DFT results

cubic Laves phase LaPt2, compare: mixture
functional: LDA
LDA equilibrium volume: 18.98 Å³/atom
LDA formation energy: -1.090 eV/atom
experiment: volume = 19.43 Å³/atom (diffraction)